Computed values

Formula & Symmetry & Case & Theory & Remark & top zone-centre optical mode [cm-1] & observed \\
\hline
MnAlCrO$_4$ spinel & Imma & - & r2SCAN+U & without LO-TO splitting & 727 & - \\
CdHgZn$_2$S$_4$ & R3m & - & DFT-HSE06 & without LO-TO splitting & 331 & - \\
MoP & P$\bar{6}$m2 & -3% (11$\bar{2}$0) biaxial strain & PET-OMat-S (machine-learned potential) & without LO-TO splitting & 423 & unstrained MoP (P-6m2): highest zone-centre phonon = 409 cm⁻¹ (single crystal, Raman at room temperature) \\
Y3AlVS7 & P63 & - & DFT-r2SCAN & without LO-TO splitting & 484 & - \\
LaCuSe$_2$ & Pmma & - & DFT-r2SCAN & without LO-TO splitting & 304 & - \\
SrCaMgH$_6$ & P3m1 & - & DFT-PBEsol & without LO-TO splitting & 1339 & - \\
SrAuO$_2$ & C2/m & - & DFT-r2SCAN & without LO-TO splitting & 588 & - \\
CsCl-type SrTe & - & - & r2SCAN+rVV10 & without LO-TO splitting & 81 & - \\
TiNbNi$_2$Zn$_2$ & P$\bar{3}$m1 & at 10 GPa & DFT-PBEsol & without LO-TO splitting & 343 & - \\
TiNbO$_4$ & C2/m & - & SevenNet-0 (machine-learned potential) & without LO-TO splitting & 559 & - \\
KNbO$_3$ & P4mm & -2% [001] uniaxial strain & DFT-r2SCAN & without LO-TO splitting & 582 & unstrained KNbO3 (orthorhombic perovskite, Amm2): highest zone-centre phonon = 602 cm⁻¹ (ceramic, 300 K, Raman scattering) \\
ordered HgSe$_{0.75}$Te$_{0.25}$ & R3m & - & DFT (LDA) & without LO-TO splitting & 181 & - \\